Computed values

compound, space group, case, experiment, functional, result
monoclinic B3N4Sc, "Pm, no. 6", -, -, rev-vdW-DF2, formation energy -1.10 eV per atom
orthorhombic Mg2O4Pd, "Imma, no. 74", -, -, PBE, calculated band gap 0.69 eV
CuBS2, R-3m, -, -, r²SCANh, density 4.64 g/cm³; energy above competing phases 749 meV/atom
rhombohedral Al3CoZr2, "R-3m, no. 166", -, -, r2SCAN, bulk modulus 125 GPa
cubic BiBrH2Na6, "Fm-3m, no. 225", -, -, DD-RSH-CAM with spin-orbit coupling, calculated excess of the least direct gap over the band gap by DD-RSH-CAM 0.00 eV
hexagonal NbP2Ta, "P-6m2, no. 187", -, -, r2SCAN, lowest optical phonon at the zone centre (negative if imaginary) 186.8 cm⁻¹
InGaSb2, P4/mmm, -, -, MACE-MPA-0 (machine-learned potential), formation energy 0.05 eV per atom
tetragonal terbium(III) arsenate, "I41/amd, no. 141", -, -, r2SCAN, formation energy -2.62 eV per atom
tetragonal chromium antimonate, "I41md, no. 109", -, -, r²SCAN+U, density 6.08 g/cm³; energy above competing phases -120 meV/atom
cubic AlPd2Si, "Fm-3m, no. 225", "wavelength: 633, thickness: 10", -, PBEsol, mean absorption of a small sphere in water from 700 to 1350 nm 5.8 μm² per μm³; mean ε2 of the transitions between bands from 800 to 2500 nm 23.9
LaSBr, P21/c, -, -, r2SCAN, "electronic permittivity 4.82; lowest optical vibration at Γ 41 cm⁻¹; highest vibration at Γ, with the longitudinal shift 321 cm⁻¹; mean frequency of the polar vibrations 109 cm⁻¹"
Li2Cd3SnSb4, P4/mmm, -, -, "r²SCAN, for the best-conducting or the mean polarisation", energy of the lowest plasmon for the best-conducting or the mean polarisation 13.24 eV
tetragonal Cu6P5Sr2(101) surface, "I4/mmm, no. 139", film 12.2 angstroms in thickness, -, PBE, mean distance to the nearest neighbour 2.456 Å; distance between the film's outermost nuclei 11.56 Å; shortest distance between two atoms 2.294 Å
PdPtTeSeS2, -, sheet, -, HSE06@PBE, calculated band gap 2.00 eV
bcc rubidium, -, -, -, r2SCAN, electron-phonon coupling constant λ 0.098; electrons' mean free path at 300 K 52.78 nm
tetragonal CsMgP, "P4/nmm, no. 129", -, -, PBE, volume 30.5 Å³ per atom
Pt/Re/Ru(0001) surface (T = 0 °C), -, -, -, VASP (RPBE), lowest exchange energy with the second layer 1.10 eV; M-CO stretch of atop CO 439 cm⁻¹; desorption temperature 253 K; CO coverage 0.25 ML
Al3GaIn2Se4Te2, -, 2D form, -, MACE-MPA-0 (machine-learned potential), energy of mixing from In5GaTe2Se4 and Al5GaTe2Se4 as such sheets -4.176 meV/atom
monoclinic Cu2NaSe4V, "P2, no. 3", without spin polarization, -, r²SCAN+rVV10, volume 24.0 Å³ per atom
"Ge, doped with 10^19.85 cm⁻³ Ga, grown at 900 °C", -, -, -, our DFT code (r²SCAN), log10 of the holes per cm³ 19.85; acceptor level 0.00847 eV; supersaturation -0.778 eV
BaCaMg4Sb4, P-3m1, -, -, r2SCAN, density 4.15 g/cm³; energy above competing phases 3 meV/atom; cohesive energy 3.04 eV/atom
tetragonal PdRaRuSb2, "P4/nmm, no. 129", -, -, r2SCAN, volume 26.3 Å³ per atom
Ni3Ga, Pm-3m, -, -, r2SCAN, density 9.21 g/cm³; energy above competing phases -29 meV/atom; cohesive energy 4.48 eV/atom; states at Fermi level 0.52 per eV per atom
YAlO3, Imma, +0.75% uniaxial strain along [001], unstrained YAlO3 (P63/mmc): volume = 12.34 Å³/atom (diffraction), SevenNet-0 (machine-learned potential), volume 10.5 Å³ per atom
trigonal AsLa2Pt2Si, "P-3m1, no. 164", -, -, r2SCAN, density 9.48 g/cm³; cohesive energy 5.79 eV/atom; states at Fermi level 0.56 per eV per atom
tetragonal AlBNa2O4, "I-4, no. 82", -, -, r2SCAN, net magnetic moment 0.00 μB per atom
rhombohedral BiRbSTe, "R3m, no. 160", -, -, vdW-DF3-opt2, volume 32.9 Å³ per atom
NaNi2F6, P63/mcm, -, -, r²SCAN+rVV10, volume 12.3 Å³ per atom
cubic BCdO3Tl, "P213, no. 198", -, -, "a calculation of effective masses (r²SCAN on HSE06's structure, without spin-orbit coupling)", mean hole mass 3.80 mₑ; density-of-states mass of the electrons 10.08 mₑ; electron mass in the lightest direction 2.19 mₑ; electron mass in the heaviest direction 2.19 mₑ; electrons' distance to the next band at their edge 0.00 eV; density-of-states mass of the holes 13.36 mₑ
trigonal BaBi2MgZn, "P3m1, no. 156", -, -, r2SCAN, density 6.56 g/cm³; energy above competing phases 32 meV/atom; cohesive energy 2.58 eV/atom; states at Fermi level 0.01 per eV per atom
hexagonal LiPSr, "P-6m2, no. 187", -, -, HSE06, calculated least direct gap 1.76 eV
tetragonal CsP2Rh2, "I4/mmm, no. 139", -, -, r2SCAN, density 5.96 g/cm³; cohesive energy 4.54 eV/atom; states at Fermi level 0.27 per eV per atom